Simulation summary

| Crystal | Symmetry | Case | Functional | Remark | Result | experiment |
|---|---|---|---|---|---|---|
| orthorhombic ordered Cd₀.₂₅Zn₀.₇₅O | No. 31 | N on the O site, site 2a at 0 0.16 0.58 | r2SCAN with HSE06 band edges | - | zero-phonon line for hole capture in charge state -1 1.45 eV; Franck-Condon shift d_FC for capture of a hole by a center of charge -1 0.39 eV; average vibrational quantum for hole capture by a center of charge -1 41 meV; lower limit of the Huang-Rhys parameter for hole capture at q = -1 9.4; classical energy barrier for hole capture by multiphonon emission at charge -1 0.73 eV; peak photon energy emitted if hole capture by the -1 charge state is radiative 1.06 eV | - |
| monoclinic LiPr₂OsO₆ | No. 14 | - | HSE06 hybrid DFT | - | high-frequency dielectric constant 4.68; refractive index (RI) 2.16; Δn 0.052; below-gap reflectance 0.135; optical polarizability 16.2 Å³ per formula unit | - |
| monoclinic Ca₂InRuO₆ | No. 12 | - | r2SCAN meta-GGA | - | single-crystal elastic constant C11 263 GPa; single-crystal elastic constant C12 91.2 GPa; single-crystal elastic constant C13 136 GPa; single-crystal elastic constant C22 259 GPa; single-crystal elastic constant C23 126 GPa; single-crystal elastic constant C33 272 GPa | - |
| monoclinic Na₂Ag₂NpSe₄ | No. 12 | - | r2SCAN meta-GGA | - | atomization energy per atom 3.58 eV per atom; crystallographic density D_x 6.12 g/cm3; formation energy with SOC -1.086 eV per atom | - |
| cubic YCu₆O₈Br | No. 225 | - | HSE06 hybrid DFT | - | theoretical spin-resolved band gap (one channel) 2.39 eV | - |
| monoclinic ordered Mg₁.₅Zn₂.₅Ga | No. 15 | - | r2SCAN meta-GGA | - | distance between the nearest zinc and gallium atoms 2.54 Å; closest Zn–Zn contact distance 2.60 Å; distance between the nearest magnesium and zinc atoms 2.79 Å | - |
| orthorhombic Ca₆Au₅Ge | No. 65 | neutral Ge vacancy defect, Ge-rich | r2SCAN meta-GGA | - | defect formation energy (no ionic relaxation) 1.11 eV | - |
| orthorhombic RbCuUSe₃ | No. 63 | - | HSE06 hybrid DFT | - | theoretical lowest direct bandgap 2.22 eV | - |
| tetragonal ordered Mg₀.₅Zn₀.₅Lu | No. 123 | on the lattice of MgLa2Zn | MACE-MPA-0 (machine-learned potential) | - | minimum optical phonon frequency ω_min at the Γ point (imaginary modes negative) 50.94 cm^-1 | - |
| TaSn2 | I4/mcm | - | HSE06 hybrid DFT | doubtful: it includes the strain energy of another functional's geometry | E_f -0.02 eV per atom | - |
| Ba2UO5 | Pnma | - | r2SCAN+U | - | E_f -3.32 eV per atom | - |
| hexagonal C₄H₁₂BrP | No. 186 | - | r2SCAN+rVV10 | - | B/G 5.51; longitudinal wave velocity 2.63 km/s; transverse elastic wave velocity v_t 1.00 km/s; Debye sound velocity v_D 1.14 km/s; Debye temperature 151 K; κ_L,min 0.51 W/m-K | - |
| β-(AlₓGa₁₋ₓ)₂O₃ (x = 0.75)/β-(InₓGa₁₋ₓ)₂O₃ (x = 0.125) heterostructure, (010) orientation, at the in-plane lattice constant of β-Al₀.₂₅Ga₁.₇₅O₃ | - | - | a dielectric-dependent hybrid with spin–orbit coupling | - | conduction band offset ΔE_c (positive if lower in the first layer) -1.72 eV; theoretical band gap of the first layer 6.71 eV; theoretical band gap of the second layer 4.88 eV | - |
| rhombohedral InSbTe₂ | No. 160 | - | r2SCAN with spin–orbit coupling | The undoped crystal's own electrons and holes change the coefficient by 10 μV/K or more up to 10²⁰ per cm³ at 300 K, up to 10²⁰ at 600 K and up to 10²⁰ at 900 K, and the second set's often at heavier doping and lower temperature too. Those values hang on the overlap, and on giving electrons and holes the same relaxation time. r2SCAN can close a real gap. HSE06 gives these bands no gap | 300 K intrinsic carrier concentration 4.8e+19 per cm³; 600 K intrinsic carrier concentration 7.3e+19 per cm³; 900 K intrinsic carrier concentration 1.2e+20 per cm³ | - |
| orthorhombic Zr₂Zn₃Ga₃ | No. 47 | - | r2SCAN meta-GGA | - | E_f -0.51 eV per atom | - |
| trigonal LaY₃Al₈ | No. 156 | - | r2SCAN meta-GGA | - | volume-specific absorption cross-section σ_abs/V of a small sphere in H₂O (400–700 nm) 11 μm²/μm³; volume-specific absorption cross-section σ_abs/V of a small sphere in H₂O (700–1350 nm) 4.8 μm²/μm³ | - |
| KₓAg₁₋ₓNbO₃ (x = 0.5)/NaSbO₃ heterostructure, (001) orientation, at the in-plane lattice constant of NdGaO₃ | - | - | a dielectric-dependent hybrid with spin–orbit coupling | this method failed a lab check: barrier for electrons | conduction band offset ΔE_c (positive if lower in the first layer) -0.321 eV | - |
| trigonal TiNi | No. 157 | - | r2SCAN meta-GGA | - | mean Ti Bader volume 10.3 Å3; mean Ni Bader volume 16.4 Å3 | - |
| tetragonal TiOF₂ | No. 123 | - | r2SCAN meta-GGA | - | bulk modulus B_0 145 GPa | - |
| ilmenite-type CuVO₃ | No. 148 | Y on the vanadium site, 1 in 8 | GGA-PBEsol | - | net spin magnetisation per cell 2 Bohr magnetons; largest on-site spin moment 0.277 Bohr magnetons | - |
| trigonal Tl₂Se | No. 164 | - | HSE06+D3 | - | net magnetization 0.00 μ_B/atom | - |
| rhombohedral CaPb₂I₆ | No. 166 | - | r2SCAN+rVV10 | - | E above hull 2 meV atom⁻¹; atomization energy per atom 3.01 eV per atom; crystallographic density D_x 5.37 g/cm3; formation energy with SOC -1.039 eV per atom | - |
| wurtzite-derived ZnTiN₂ | - | (010) surface, 6.5 Å film | r2SCAN meta-GGA | - | surface electron affinity (EA) 2.50 eV | - |
| tetragonal Nb₂VRu | No. 123 | - | r2SCAN meta-GGA | - | plasma frequency ω_p 5.19 eV; root mean square (RMS) electron velocity on the Fermi surface 5.55 ×10⁵ m/s; electrical resistivity times electron MFP 10.9 ×10⁻¹⁶ Ω m²; smallest intraband plasma frequency 4.48 eV; maximum Drude plasma frequency 5.51 eV; ρλ along the most favorable axis 9.75 ×10⁻¹⁶ Ω m² | - |
| CoSn-type FeSn | - | (202̄1) surface | r2SCAN meta-GGA | - | vacuum work function 4.24 eV | FeSn (hexagonal kagome (alternating Fe3Sn and Sn2 layers), P6/mmm): work function = 4.1 eV (film, (0001) face, secondary electron cut-off photoemission) |
| monoclinic In₄B₂N₄AsP | No. 8 | - | mBEEF | doubtful: it includes the strain energy of another functional's geometry | E_f -0.12 eV per atom | - |
| monolayer MoₓW₁₋ₓTe₂ (x = 0.25) stacked on monolayer PtSe₂ | - | - | r2SCAN+rVV10 with HSE06 band edges | this method failed a lab check: barrier for holes | valence band offset ΔE_v (positive if lower in the top layer) -0.872 eV | - |
| tetragonal SnGe₄C | No. 119 | at 1 GPa | r2SCAN meta-GGA | - | minimum optical phonon frequency ω_min at the Γ point (imaginary modes negative) 56.96 cm^-1 | - |
| cubic Rb₄SnS₄ | No. 218 | - | HSE06 hybrid DFT | - | theoretical VBM–CBM gap 3.59 eV | - |
| monoclinic La₂MnCd₂P₄ | No. 11 | - | r2SCAN meta-GGA | - | shear modulus G 34 GPa; Young modulus 88 GPa | - |
| monoclinic SrBiO₃ | - | +1.5% biaxial strain in the (010) plane | r2SCAN meta-GGA | - | median of the optical transition energies 4.015 eV; E_strain 3.803 meV atom⁻¹; half-trace of the in-plane stress tensor (compression negative) 2.771 GPa | - |
| Ca2PtGeP4 | P2/c | - | r2SCAN meta-GGA | - | crystallographic density D_x 4.72 g/cm3; E_hull (compound itself excluded from the hull) 78 meV atom⁻¹; atomization energy per atom 4.29 eV per atom; DOS at E_F 0.10 per eV per atom | - |